Computed values

At the r2SCAN level, tetragonal Mn₇Ir₂Ga in I4₁/amd shows a magnetization M of 0.00 μ_B/atom.
According to r²SCAN+rVV10, a Pt-on-Ti substitution (12-fold site) in tetragonal Ti₅Se₄ in I4/m (1/15 substitution) has an energy of substitution of 0.32 eV.
Experiment gives MgSiO3 (C2/c) a bulk modulus of 104 GPa (clinoenstatite HP-C2/c, high-pressure phase). According to r2SCAN, high-pressure clinoenstatite (magnesium metasilicate) has a bulk elastic modulus of 121 GPa.
At the r2SCAN level, tetragonal La₅Ir₂Sb in I4/mcm shows a saturation magnetization of 0.019 T and a spin polarization at EF of -12 %.
According to PBEsol, Ba2YZrO6 in C2/m (-2.4% biaxial strain in the (001) plane) has a lowest optical phonon frequency at Γ (imaginary shown as negative) of 81.13 cm^-1.
According to r2SCAN, cubic Na₃AuIn₂ in Fd3̄m has an ωp of 2.63 eV, an RMS Fermi velocity of 4.05 ×10⁵ m/s and a figure of merit ρ0λ of 31.7 ×10⁻¹⁶ Ω m².
According to r²SCAN+U+rVV10, cubic Fr₂LiMoBr₆ in Fm3̄m has an EFG tensor eigenvalue Vzz for Fr of 0.012 ×10²¹ V/m², an EFG asymmetry parameter η at the Fr site of 0.00, an EFG tensor eigenvalue Vzz for Li of 0.00 ×10²¹ V/m², an EFG tensor eigenvalue Vzz for Mo of -0.007 ×10²¹ V/m², an EFG asymmetry parameter η at the Mo site of 0.00 and a magnitude of e²qQ/h at the Mo site of 0.0035 MHz.
In experiments on CaPd3O4 (Pm-3n), the volume is 11.86 Å³/atom (diffraction). According to r2SCAN, cubic CaPd₃O₄ in Pm3̄n has an average volume per atom of 11.9 Å³/atom.
According to r²SCAN with HSE06 band edges, a F-on-O substitution in magnesium metagermanate ilmenite (remark: further charges may be stable) has a no. of unpaired e⁻ (charge +1) of 0.00 and a no. of unpaired e⁻ (charge 0) of 1.
According to r2SCAN, the (010) face of monoclinic SrScCuTe₃ in P2₁/m (film thickness 10.5 Å) has a computed band-gap energy of 0.81 eV.
At the r²SCAN + spin-orbit coupling level, trigonal RbGeSbBr₆ in P312 shows a r2SCAN gap with SOC of 2.77 eV.
According to r2SCAN, tetragonal TiPdPtCu in I4̄m2 has a volume-normalized absorption cross section of a small nanosphere in water (400–700 nm) of 9.4 μm²/μm³ and a volume-normalized absorption cross section of a small nanosphere in water (700–1350 nm) of 3.5 μm²/μm³.
According to PBEsol, tetragonal Ru₄Ni₂Al₅Ga in I4/mmm has a ΔEf of -0.62 eV per atom.
According to r²SCAN + spin-orbit coupling, Ca4SbAsI2 in P2/m has a r2SCAN gap with SOC of 1.31 eV.
According to HSE06 + spin-orbit coupling, electrons in La2HfN2S2 in I4/mmm has a peak relaxation-time-normalized power factor at room temperature of 8.0 ×10¹⁰ W/(m K² s), a peak relaxation-time-normalized power factor at 600 K of 22 ×10¹⁰ W/(m K² s) and a peak relaxation-time-normalized power factor at 900 K of 37 ×10¹⁰ W/(m K² s).
According to PET-MAD-S 1.6 (machine-learned potential), tetragonal KIn₃Sb₂Te₂ in P4̄m2 (remark: without LO-TO splitting) has a highest Γ-point phonon frequency of 186 cm^-1.
According to r2SCAN, monoclinic Sn₂Si₃ in Cm has a lowest optical phonon frequency at Γ (imaginary shown as negative) of 40.52 cm^-1.
At the r2SCAN level, orthorhombic Mg₂(BO₃)F in Pnma shows a Frohlich mass (hole) of 12 m_0 and a me* (Fröhlich model) of 0.47 m_0.
At the HSE06 level, monoclinic titanium(II) chloride (TiCl₂) in Pc shows a computed band-gap energy of 1.91 eV.
According to HSE06, tetragonal diindium selenide (In₂Se) in I4₁/amd has a computed band-gap energy of 0.00 eV.
According to r²SCAN + spin-orbit coupling, free carriers (electrons) in rhombohedral BiAlF₆ in R3̄ (remark: The electrons are so heavy that they may hop rather than move in bands, which the calculation assumes) has a thermoelectric power at 600 K and a carrier density of 1e+18 cm⁻³ of -821 μV/K, a thermoelectric power at 600 K and a carrier density of 1e+19 cm⁻³ of -623 μV/K, a thermoelectric power at 600 K and a carrier density of 1e+20 cm⁻³ of -424 μV/K and a thermoelectric power at 600 K and a carrier density of 1e+21 cm⁻³ of -223 μV/K.
According to r²SCAN+rVV10, monoclinic La₆AsSe₃S₂ in C2/m has a real part of the relative permittivity at 633 nm of 0.09 and an Im(ε) at 633 nm of 1.9.
At the MACE-MPA-0 (machine-learned potential) level, tetragonal HfIr₂Ga in I4/mmm (remark: without LO-TO splitting) shows a highest Γ-point phonon frequency of 181 cm^-1.
In experiments on SiP (Cmc21), the band gap is 1.71 eV. According to LDA, rhombohedral silicon monophosphide (SiP) in R3m (remark: doubtful: the gap is so narrow that the bands may be crossed or inverted) has a computed band-gap energy of 0.14 eV.